Calculated properties

We ran r²SCAN+rVV10 on PbS3 (P21/m) and found that its incompressibility is 20 GPa. When C$_{24}$H$_{16}$N$_{2}$ (Cm) is calculated with r²SCAN+rVV10, the incompressibility is 14 GPa. When Al$_{2}$Mn$_{7}$ (P$\bar{3}$m1) is calculated with GGA-PBEsol (remark: doubtful), the incompressibility is 182 GPa. When ordered CdS$_{0.6}$Te$_{0.4}$ (C2) is calculated with GGA-PBEsol, the incompressibility is 52 GPa. We ran PET-OMat-S (machine-learned potential) on AuPtCuMn (Pmmm) and found that its incompressibility is 154 GPa. When NbZrBa$_{2}$O$_{6}$ (P4/mmm) ((1+1) SL) is calculated with MACE-MPA-0 (machine-learned potential), the incompressibility is 149 GPa. We ran PET-MAD-S 1.6 (machine-learned potential) on AuBaGe$_{2}$ (Cmcm) and found that its incompressibility is 60 GPa. When ZnAg$_{3}$Ca$_{4}$ (Pmm2) is calculated with r²SCAN, the incompressibility is 37 GPa. We ran r²SCAN on FeHfGe (P$\bar{6}$2m) and found that its incompressibility is 146 GPa. When orthorhombic TiMo5IrAg (Pmm2, no. 25) is calculated with GGA-PBEsol, the incompressibility is 249 GPa. We ran PET-OMAD-S (machine-learned potential) on CdCu$_{2}$SiS$_{4}$ (I$\bar{4}$2m) and found that its incompressibility is 82 GPa. When AlNi$_{6}$Mn (P4/mmm) is calculated with r²SCAN, the incompressibility is 193 GPa. We ran GGA-PBEsol on SnCdCuAgS$_{4}$ (I$\bar{4}$) and found that its incompressibility is 68 GPa. When Al$_{5}$HfMg$_{2}$ (I4/mmm) is calculated with r²SCAN, the incompressibility is 84 GPa. When C12H30N2O14 (P-1) is calculated with r²SCAN+rVV10, the incompressibility is 12 GPa. We ran r²SCAN+rVV10 on NiMg$_{3}$Y (Cmcm) and found that its incompressibility is 51 GPa. We ran r²SCAN+U on PdFe$_{2}$Ba$_{3}$O$_{9}$ (P$\bar{3}$m1) and found that its incompressibility is 140 GPa. We ran r²SCAN on B19 RhMo and found that its incompressibility is 287 GPa. We ran GGA-PBEsol on ordered Rb$_{1.5}$KLi$_{0.5}$P (R$\bar{3}$m) and found that its incompressibility is 16 GPa. We ran r²SCAN on RuRhSr$_{2}$O$_{6}$ (R$\bar{3}$) and found that its incompressibility is 180 GPa. When ordered NaCuSe$_{0.5}$S$_{0.5}$ (Pmmn) is calculated with r²SCAN+rVV10, the incompressibility is 50 GPa. When AlCr$_{2}$Ti$_{4}$C$_{5}$ (P6$_{3}$/mmc) is calculated with r²SCAN, the incompressibility is 201 GPa. We ran EAM (force field) on Al$_{2}$Ta$_{3}$ (P4/mbm) and found that its incompressibility is 166 GPa. When Al$_{2}$Ni (I4/mmm) is calculated with r²SCAN, the incompressibility is 124 GPa. We ran revTPSS on V$_{3}$Ti (P4/nmm) and found that its incompressibility is 165 GPa. We ran r²SCAN on SrMgS$_{2}$O$_{8}$ (R$\bar{3}$) and found that its incompressibility is 64 GPa. When VAl$_{3}$O$_{7}$ (R3m) is calculated with r²SCAN, the incompressibility is 169 GPa. We ran r²SCAN on SnGa$_{3}$Sr$_{4}$ (Pmm2) and found that its incompressibility is 34 GPa. When O'3-NiNaO$_{2}$ (C2/m) is calculated with PBE, Reuss's bound, as under hydrostatic pressure, the incompressibility is 103 GPa. When NiNaO2 (C2/m) is measured, the bulk modulus is 119.6 GPa (monoclinic Jahn-Teller distorted layered, 290 K, high-pressure neutron powder diffraction). We ran r²SCAN+rVV10 on AgZn4S4Cl (P213) and found that its incompressibility is 43 GPa. When Ti3NiPt2 (Cmmm) is calculated with r²SCAN, the incompressibility is 194 GPa. When 1T-NbS$_{2}$ is calculated with r²SCAN+rVV10, the incompressibility is 47 GPa. Experimentally, NbS2 (phase not stated) has a bulk modulus of 57 GPa.